First-principles data

MgFe2O4 [Imma] by r2SCAN+U -> gap slope with pressure -8.0 meV/GPa, calculated gap slope with log volume 1.46 eV, calculated least direct gap slope with log volume 0.84 eV, log moment slope with log volume 0.12, hydrostatic bulk modulus 184 GPa [observed: MgFe2O4 (spinel, Fd-3m): bulk modulus = 170.5 GPa (300 K, powder XRD equation of state)]
melt-quenched amorphous Al$_{0.53}$P$_{0.26}$Na$_{0.21}$O$_{1.55}$ by r²SCAN (remark: a learned potential made the glass) -> static dielectric constant 6.393